Calculated properties

Crystal; Space group; System; Functional; Remark; Result; measured
Mo2RuAl3; P63/mmc; same cell size and shape as Nb2RuAl3; DFT-PBEsol; -; intrinsic resistivity at 300 K 80.5 μΩ cm; -
Ta2B; I4/mcm; -; PET-OMat-S (machine-learned potential); -; cell volume per atom 13.8 Å^3/atom; volume 13.56 Å³/atom (diffraction)
Zn2Ga5Al4; P-1; -; DFT-r2SCAN; metallic, and in good metals electrons carry most of the heat; "Pugh's ratio B/G 11.1; vl 3.85 km/s; transverse elastic wave velocity vt 1.09 km/s; vm 1.24 km/s; ΘD 146 K; κ_min 0.52 W/m·K"; -
UPtGa; P-62m; -; GAM; -; total magnetic moment per atom 0.93 Bohr magnetons per atom; saturation moment per atom 0.4 μB (Fe2P type, polycrystal, 4.2 K, spontaneous moment)
YbPt3; Pm-3m; -; DFT-r2SCAN; -; theoretical density 18.7 g/cm^3; -
LaCo2Ni3; Pmma; -; DFT-r2SCAN; -; total magnetic moment per atom 0.71 Bohr magnetons per atom; -
SrMgPd2Si2; P-3m1; -; DFT-r2SCAN; -; "Drude plasma frequency 5.40 eV; root-mean-square Fermi velocity 7.45 ×10⁵ m/s; product of resistivity and mean free path 13.5 ×10⁻¹⁶ Ω m²; minimum plasma energy ħω_p 1.73 eV; Drude plasma energy (maximum over directions) 6.50 eV; figure of merit ρλ along the optimal transport axis 9.57 ×10⁻¹⁶ Ω m²"; -
Si3SbBr; P3m1; -; DFT-HSE06; -; calculated minimum direct band gap 1.90 eV; -
brownmillerite Sr2Mn2O5; Ima2; -; DFT-HSE06; -; calculated electronic band gap 2.05 eV; -
Zr3S; Cmcm; (100) facet, top layer Zr3S, then Zr3S; DFT-r2SCAN; -; outward shift δz of outer S atoms with respect to mid-slab -0.04 angstrom; -
DyMn2Si2; I4/mmm; -; DFT-r2SCAN; -; "unscreened Drude ħω_p 3.33 eV; minimum principal-axis bare plasma energy ħω_p,min 3.18 eV; lowest-energy plasmon 17.23 eV; solar energy absorption of an opaque layer 48 %; luminous transmittance T_lum for a 10 nm thin film 28 %; width of the energy range where the principal components of Re ε differ in sign 0.00 eV"; -
CsOH·2H2O; Pca21; (110) facet, top layer 2 H (out of OH2), then OH3 (out of O2H4), a half layer of H, OH (out of O2H4), O (out of OH2) and OH; DFT-r2SCAN; -; surface energy 0.25 J m-2; -
Ca3BiTe; Cmce; at 600 kelvin; r2SCAN+rVV10; -; "κL 0.66 W/m·K; lattice contribution to thermal conductivity in the isotopically pure limit 0.66 W/m·K; lattice thermal conductivity at a grain size of 100 nm 0.56 W/m·K; lattice thermal diffusivity (D_lat) 0.52 mm²/s; volumetric specific heat at constant volume 1.26 MJ/(m³ K); Cv-weighted anharmonic phonon linewidth as % of frequency 5.7"; -
ordered Ga0.5Al0.5As0.25Sb0.75; Cm; same cell size and shape as Ga2Al2PSb3; DFT-r2SCAN; without LO-TO splitting; top zone-centre optical mode 347 cm-1; -
Zn15GeSe16; I-43m; hydrogen in an interstitial position; r2SCAN, against HSE06's band edges; -; "acceptor energy level EA measured from the top of the valence band 0.95 eV; trap depth of the deepest defect level, relative to the nearest band edge 0.59 eV; formation energy of interstitial H⁺ with the Fermi level at the valence band maximum 1.03 eV"; -
HfCrAl4; Pmma; (001) facet, film 6.6 angstroms in thickness; DFT-r2SCAN; doubtful; spin polarization P close to the Fermi level -4.58 %; -
Co85Hf15 metallic glass (at.%); -; -; DFT-r2SCAN; a learned potential made the glass; "density (d) 10.347 g/cm^3; energy of formation ΔEf -0.030 eV/atom"; -
Al(111) on top of KLaO2(0001); -; -; r2SCAN+rVV10; -; "minimum interfacial distance 3.70 angstrom; interface dipole (ID) 2.28 eV"; -
Sc2W4Ga3C3; C2/c; -; DFT-r2SCAN; -; density of states at the Fermi level with spin-orbit coupling 0.41 per eV per atom; -
InIrSe3; C2/m; -; DFT-r2SCAN; -; "average phonon frequency of the In atoms 117 cm-1; average phonon frequency of the Ir atoms 143 cm-1; average phonon frequency of the Se atoms 172 cm-1"; -
CuCo7; P-6m2; -; SevenNet-l3i5 (machine-learned potential); -; "elastic tensor component C44 53.99 GPa; isotropic Poisson ratio (VRH) 0.341; speed of sound (longitudinal, polycrystalline) 5.324 km/s; transverse wave speed cT in a polycrystalline solid 2.613 km/s; elastic-constant Debye temperature TD 392.1 K"; -
ordered Mg0.75Hg0.25O; Pmn21; at 300 kelvin; DFT-r2SCAN; -; "phonon frequency below which 50% of the heat is carried 49 cm-1; phonon frequency below which 90% of the heat is carried 257 cm-1"; -
MoNiAg2Al6; Amm2; -; DFT-r2SCAN; -; "a-axis length 4.481 angstrom; lattice constant b 4.450 angstrom; lattice parameter c 14.95 angstrom; theoretical density 5.930 g/cm^3; ⟨dNN⟩ 2.590 angstrom; minimum first-shell distance around Ni 2.448 angstrom"; -
Lu3Y13O24; C2; -; DFT-r2SCAN; -; "electronic dielectric constant 3.77; ionic contribution to the dielectric constant 9.01; refractive index 1.94; Δn 0.002; optical reflectivity at photon energies below Eg 0.103; αel 67.5 Å³ per formula unit"; -
TlMnIn2O6; P1; -; r2SCAN+U; -; "energy above hull (E_hull) 69 meV/atom; theoretical density 7.73 g/cm^3; formation energy per atom including spin-orbit coupling -1.625 eV/atom"; -
RbTlCuI3; Cmcm; -; r2SCAN+rVV10; -; "nearest-neighbour Cu–I distance 2.61 angstrom; nearest-neighbour Tl–I distance 3.39 angstrom; nearest-neighbour Rb–I distance 3.61 angstrom"; -
K3PaV2Se6; C2/m; -; r2SCAN+rVV10 shifted to the HSE06 gap; -; "index of refraction at 589 nm for light polarized perpendicular to the ab-plane 2.36; b-axis refractive index at 589 nm 2.83; refractive index at 589 nm for light polarized along a 2.88"; -
Sr2BiScO6; P21/c; -; DFT-r2SCAN; -; "energy above hull (E_hull) 0.0 meV/atom; atomization energy per atom 5.37 eV/atom; theoretical density 6.31 g/cm^3; formation energy per atom including spin-orbit coupling -2.630 eV/atom"; -
ordered Ga0.5Al0.5N; Pmc21; nitrogen monovacancy, Wyckoff position 2b at (0.5, 0.34, 0.87); r2SCAN with HSE06 band edges; further charges may be stable; "unpaired-electron count n_unp at a net charge of +3 0.00; unpaired-electron count n_unp at a net charge of +2 1; unpaired-electron count n_unp at a net charge of +1 0.00; unpaired-electron count n_unp at a net charge of 0 1; unpaired-electron count n_unp at a net charge of -1 0.00"; -
RbZn4SbTe3O16; P2/m; -; DFT-PBEsol; -; cell volume per atom 13.5 Å^3/atom; -
Co2Al5; P63/mmc; dilute Sc solute; DFT-r2SCAN; "it replaces Al; with a chemical potential of -0.24 eV for the replaced atom"; solution enthalpy referenced to the pure solute element -0.29 eV; -
Al2GeS; I-42d; -; DFT-HSE06; -; "calculated minimum direct band gap 2.13 eV; calculated SOC-corrected band gap 1.75 eV"; -